First-principles data

Co2Ni2Pt7 (P-1, No. 2) by r2SCAN → energy above hull (E_hull) 29 meV/atom, atomization energy per atom 5.43 eV/atom, DOS at the Fermi level 0.79 per eV per atom, bare electronic specific heat coefficient γ 20.5 mJ/(mol K²), mass density 17.35 g/cc, formation energy per atom including spin-orbit coupling -0.101 eV/atom
CoAl (R-3m, No. 166) by PBEsol → coefficient of linear expansion at 300 K averaged over the three principal axes 9.195 ppm/K, Grüneisen parameter at 300 K 1.676, constant-pressure heat capacity at 300 K 43.92 J/(mol K), S_298.15 42.68 J/(mol K); vs experiment: CoAl (cubic, Pm-3m): standard entropy = 54.4 J/(mol K) (298 K)
TaTiGe2Si2 (C2, No. 5) by PBEsol+DMFT → linear specific heat coefficient γ 4.560 mJ/(mol K²)
MnPdAs (P-62m, No. 189) by r2SCAN → vibrational contribution to the entropy at 50 K 21.3 J/(mol K), vibrational contribution to the entropy at 100 K 52.2 J/(mol K), vibrational contribution to the entropy at 200 K 96.3 J/(mol K), vibrational contribution to the entropy at 298 K 124.5 J/(mol K), vibrational contribution to the entropy at 600 K 175.8 J/(mol K), vibrational contribution to the entropy at 1000 K 213.9 J/(mol K)
a-Co3P by r2SCAN (remark: a learned potential made the glass) → vibrational entropy at 300 K 3.27 k_B per atom, ZPE 42.2 meV/atom
Zn2VO(PO4)2 (I4cm) by r²SCAN+U → vibrational contribution to the entropy at 50 K 25 J/(mol K), vibrational contribution to the entropy at 100 K 76 J/(mol K), vibrational contribution to the entropy at 200 K 176 J/(mol K), vibrational contribution to the entropy at 298 K 262 J/(mol K), vibrational contribution to the entropy at 600 K 452 J/(mol K), vibrational contribution to the entropy at 1000 K 615 J/(mol K)
Gd2CCl (P63/mmc, No. 194) by r²SCAN, quasi-harmonic to first order, at constant pressure, with the electrons' part, if any → heat capacity at constant pressure at 300 K (r2SCAN) 93.6 J/(mol K)
SrPdPt2Ga2 (P-3m1) by r2SCAN → energy above hull (E_hull) 48 meV/atom, atomization energy per atom 4.68 eV/atom, DOS at the Fermi level 0.38 per eV per atom, bare electronic specific heat coefficient γ 5.40 mJ/(mol K²), mass density 10.41 g/cc, formation energy per atom including spin-orbit coupling -0.830 eV/atom
Cu3CdFe4O12 (Im-3) by r²SCAN+U → energy above hull (E_hull) 74 meV/atom, DOS at the Fermi level 0.09 per eV per atom, bare electronic specific heat coefficient γ 4.4 mJ/(mol K²), mass density 6.02 g/cc
BaO2 (Cmcm) by PBEsol → lowest optical phonon frequency at Γ (imaginary shown as negative) 91.84 1/cm, coefficient of linear expansion at 300 K averaged over the three principal axes 27.11 ppm/K, Grüneisen parameter at 300 K 0.582, constant-pressure heat capacity at 300 K 64.80 J/(mol K), S_298.15 85.80 J/(mol K); vs experiment: BaO2 (I4/mmm): heat capacity = 67.3 J/(mol K) (298.15 K), standard entropy = 93.1 J/(mol K) (298 K)
Y2ScZn3 (P4/mmm) by r2SCAN → energy above hull (E_hull) 9 meV/atom, atomization energy per atom 3.16 eV/atom, DOS at the Fermi level 0.89 per eV per atom, bare electronic specific heat coefficient γ 12.54 mJ/(mol K²), mass density 5.47 g/cc
Nb2Pt3Zn (P4/mmm, No. 123) by PBEsol+DMFT → linear specific heat coefficient γ 7.290 mJ/(mol K²)
A15 V3Si by PBEsol+DMFT → linear specific heat coefficient γ 25.260 mJ/(mol K²); vs experiment: Sommerfeld coefficient = 52.8 mJ/(mol K²) (below a martensitic transformation at 21.2 K, by heat capacity, on a single crystal)
Heusler Au2ZrIn by r2SCAN → energy above hull (E_hull) 29 meV/atom, atomization energy per atom 4.26 eV/atom, DOS at the Fermi level 0.31 per eV per atom, bare electronic specific heat coefficient γ 2.88 mJ/(mol K²), mass density 12.84 g/cc, formation energy per atom including spin-orbit coupling -0.541 eV/atom
orthorhombic Sr2Si by r2SCAN → C_V,m at 50 K 32.1 J/(mol K), C_V,m at 100 K 55.8 J/(mol K), C_V,m at 200 K 69.0 J/(mol K), C_V,m at 298 K 72.0 J/(mol K), C_V,m at 600 K 74.1 J/(mol K), C_V,m at 1000 K 74.7 J/(mol K)
MgCuAu14 (P4/mmm, No. 123) by r2SCAN → energy above hull (E_hull) 10 meV/atom, atomization energy per atom 3.45 eV/atom, DOS at the Fermi level 0.27 per eV per atom, bare electronic specific heat coefficient γ 10.1 mJ/(mol K²), mass density 17.25 g/cc, formation energy per atom including spin-orbit coupling -0.107 eV/atom
Tl2MnGeTe4 (I-42m, No. 121) by r²SCAN+rVV10 → C_V,m at 50 K 120.8 J/(mol K), C_V,m at 100 K 165.6 J/(mol K), C_V,m at 200 K 188.8 J/(mol K), C_V,m at 298 K 194.4 J/(mol K), C_V,m at 600 K 198.4 J/(mol K), C_V,m at 1000 K 199.2 J/(mol K)
Sc2Zr3Rh2 (C2/m, No. 12) by r2SCAN → energy above hull (E_hull) 99 meV/atom, atomization energy per atom 5.66 eV/atom, DOS at the Fermi level 1.03 per eV per atom, bare electronic specific heat coefficient γ 17.01 mJ/(mol K²), mass density 6.44 g/cc
ordered Hf0.5Ti0.5S0.5SeTe0.5 (Pm, No. 6) by PBEsol+DMFT (remark: doubtful: the cell's symmetry or starting geometry may have kept it from a lower structure) → linear specific heat coefficient γ 1.290 mJ/(mol K²)
MgTi2Sn (P4/mmm) by r2SCAN → energy above hull (E_hull) 87 meV/atom, atomization energy per atom 3.79 eV/atom, DOS at the Fermi level 0.61 per eV per atom, bare electronic specific heat coefficient γ 5.72 mJ/(mol K²), mass density 5.19 g/cc, formation energy per atom including spin-orbit coupling -0.207 eV/atom
BaPdAs2 (Cmcm, No. 63) by PBEsol+DMFT → linear specific heat coefficient γ 2.352 mJ/(mol K²)
Mn2PdPt5 (Pbam, No. 55) by r2SCAN → energy above hull (E_hull) 0.0 meV/atom, atomization energy per atom 5.36 eV/atom, DOS at the Fermi level 0.75 per eV per atom, bare electronic specific heat coefficient γ 14.08 mJ/(mol K²), mass density 16.6 g/cc, formation energy per atom including spin-orbit coupling -0.474 eV/atom
RhPtSb6 (C2/m, No. 12) by r²SCAN+rVV10 → energy above hull (E_hull) 58 meV/atom, atomization energy per atom 3.95 eV/atom, DOS at the Fermi level 0.51 per eV per atom, bare electronic specific heat coefficient γ 9.68 mJ/(mol K²), mass density 8.30 g/cc, formation energy per atom including spin-orbit coupling -0.349 eV/atom
Sr3PtSn2 (Pnma) by r2SCAN → energy above hull (E_hull) 60 meV/atom, atomization energy per atom 3.73 eV/atom, DOS at the Fermi level 0.73 per eV per atom, bare electronic specific heat coefficient γ 10.32 mJ/(mol K²), mass density 5.84 g/cc, formation energy per atom including spin-orbit coupling -0.790 eV/atom
Ta3NbC (C2/m) by r2SCAN → energy above hull (E_hull) 90 meV/atom, atomization energy per atom 7.91 eV/atom, DOS at the Fermi level 0.59 per eV per atom, bare electronic specific heat coefficient γ 7.00 mJ/(mol K²), mass density 13.77 g/cc, formation energy per atom including spin-orbit coupling -0.336 eV/atom
Cu2TiTe3 (C2/m, No. 12) by PBEsol+DMFT at 600 K with a fixed double counting → spectral weight on magnetic ions normalised to the total at the poorer edge of the DMFT energy gap, assigned 0 if there is no gap or a broad band sets it 0.00 %, electronic heat capacity coefficient by DMFT 1.698 mJ/(mol K²)
FeN (F-43m, No. 216) by hybrid HSE06, quasi-harmonic to first order, at constant pressure, with the electrons' part, if any → constant-pressure heat capacity C_p at 300 K (HSE06) 36.8 J/(mol K)
TiNiB (Cmcm, No. 63) by r2SCAN → energy above hull (E_hull) 68 meV/atom, atomization energy per atom 5.89 eV/atom, DOS at the Fermi level 0.57 per eV per atom, bare electronic specific heat coefficient γ 3.99 mJ/(mol K²), mass density 6.25 g/cc
La3ZnO (Imma, No. 74) by r²SCAN+rVV10 → vibrational contribution to the entropy at 50 K 38.5 J/(mol K), vibrational contribution to the entropy at 100 K 90.5 J/(mol K), vibrational contribution to the entropy at 200 K 161.0 J/(mol K), vibrational contribution to the entropy at 298 K 207.0 J/(mol K), vibrational contribution to the entropy at 600 K 292.0 J/(mol K), vibrational contribution to the entropy at 1000 K 355.0 J/(mol K)
Mg3PtIn3Ge2 (P-62m) by r2SCAN → energy above hull (E_hull) 70 meV/atom, atomization energy per atom 3.17 eV/atom, DOS at the Fermi level 0.15 per eV per atom, bare electronic specific heat coefficient γ 3.15 mJ/(mol K²), mass density 6.80 g/cc, formation energy per atom including spin-orbit coupling -0.307 eV/atom
atokite (Pd3Sn) by r2SCAN → specific heat (300 K) 0.230 J g⁻¹ K⁻¹, electronic specific heat C_el 0.4 J/(mol K)
Sc3Pt4In (Pmma, No. 51) by r2SCAN → energy above hull (E_hull) 17 meV/atom, atomization energy per atom 5.81 eV/atom, DOS at the Fermi level 0.45 per eV per atom, bare electronic specific heat coefficient γ 8.40 mJ/(mol K²), mass density 12.1 g/cc, formation energy per atom including spin-orbit coupling -1.125 eV/atom